Sc2InS (space group R3m), (11-20) surface, 8.8 Å film | HSE06 | work function: 2.87 eV
Rh2Ba (space group Fd-3m) | r2SCAN (remark: metallic, and in good metals electrons carry most of the heat) | bulk over shear modulus: 3.38 | longitudinal sound speed: 3.95 km/s | transverse sound speed: 1.82 km/s | mean sound speed: 2.05 km/s | Debye temperature: 224 K | minimum lattice thermal conductivity: 0.57 W/(m K); vs experiment: Debye temperature 178 K (calorimetric, T³ term of the low-temperature heat capacity)